Experimental results

| formula | volume of the unit cell, measured |
|---|---|
| Nd3SnN (Pm-3m, 5 atoms per cell, X-ray powder diffraction) | 121.1 Å³, or 24.21 Å³ per atom |
| H3C5Br2N (Pnma, 44 atoms per cell, 90 K, diffraction) | 632.2 Å³, or 14.37 Å³ per atom |
| LiTaO3 (R3c, hexagonal axes, 30 atoms per cell, stoichiometric composition) | 316.7 Å³, or 10.56 Å³ per atom |
| CaSnB2O6 (R-3, hexagonal axes, 30 atoms per cell, diffraction) | 328.6 Å³, or 10.95 Å³ per atom |
| EuPd3S4 (NaPt3O4 type, Pm-3n, Z = 2, powder diffraction) | 297.4 Å³, or 18.59 Å³ per atom |
| MnNiSb (F-43m, Z = 4, diffraction) | 208.2 Å³, or 17.35 Å³ per atom |
| HoMnGe (Pnma, Z = 4, diffraction) | 232.3 Å³, or 19.36 Å³ per atom |
| CdC6O4N2H4S3 (P212121, Z = 4, 293 K, diffraction) | 1002 Å³, or 12.52 Å³ per atom |
| Hg3O2SO4 (P3121, Z = 3, X-ray diffraction) | 427.1 Å³, or 14.24 Å³ per atom |
| Sr3Sc2Ag2Se2O5 (I4/mmm, 28 atoms per cell, powder XRD) | 475.2 Å³, or 16.97 Å³ per atom |
| NiAg2H24C6I4N6 (P6322, 86 atoms per cell, 293 K, diffraction) | 1012 Å³, or 11.77 Å³ per atom |
| Ga2Y (AlB2 type, P6/mmm, Z = 1) | 63.31 Å³, or 21.10 Å³ per atom |
| Br (Cmce, 8 atoms per cell, 250 K, diffraction) | 271.9 Å³, or 33.99 Å³ per atom |
| SrSeO4 (P21/c, Z = 4, diffraction) | 348.4 Å³, or 14.52 Å³ per atom |
| Pu2Co (Fe2P type, P-62m, 9 atoms per cell) | 190.4 Å³, or 21.15 Å³ per atom |
| BeSO4(H2O)4 (tetragonal, I-4c2, 72 atoms per cell) | 682.5 Å³, or 9.48 Å³ per atom |
| Li2O (antifluorite, Fm-3m, 12 atoms per cell) | 99.12 Å³, or 8.26 Å³ per atom |
| PbWO4 (I41/a, Z = 4, powder X-ray diffraction) | 360.6 Å³, or 15.03 Å³ per atom |
| Na6S2ClO8F (Fm-3m, 72 atoms per cell, diffraction) | 1024 Å³, or 14.22 Å³ per atom |
| VAgH2O4 (Pnma, 32 atoms per cell, diffraction) | 411.8 Å³, or 12.87 Å³ per atom |
| ZnPbF6 (R-3, hexagonal axes, 24 atoms per cell) | 332.6 Å³, or 13.86 Å³ per atom |
| Co2MnSi (Fm-3m, Z = 4, polycrystal, X-ray diffraction) | 180.4 Å³, or 11.27 Å³ per atom |
| FeCoPO5 (Pnma, Z = 4, diffraction) | 348.8 Å³, or 10.90 Å³ per atom |
| La2Fe2S2O3 (I4/mmm, 18 atoms per cell, powder, 295 K, combined X-ray and neutron Rietveld refinement) | 291.9 Å³, or 16.22 Å³ per atom |
| NbRh (Pmma, Z = 2, diffraction) | 61 Å³, or 15.25 Å³ per atom |
| Co2NbSn (L2_1, Fm-3m, Z = 4) | 232.9 Å³, or 14.56 Å³ per atom |
| LiNiPO4 (olivine, orthorhombic, Pnma, 28 atoms per cell, single crystal, 300 K, Pnma setting, neutron diffraction) | 274.3 Å³, or 9.80 Å³ per atom |
| InSb (F-43m, Z = 4) | 271.3 Å³, or 33.92 Å³ per atom |
| Pr4Si3S12 (rhombohedral, R3c, hexagonal axes, 114 atoms per cell) | 2508 Å³, or 22.00 Å³ per atom |
| UFeSi (Pnma, Z = 4, diffraction) | 194.7 Å³, or 16.23 Å³ per atom |
| LiI (cubic rock salt, Fm-3m, 8 atoms per cell, powder XRD) | 218.7 Å³, or 27.34 Å³ per atom |
| NaLi2N (P6/mmm, Z = 1, diffraction) | 53.07 Å³, or 13.27 Å³ per atom |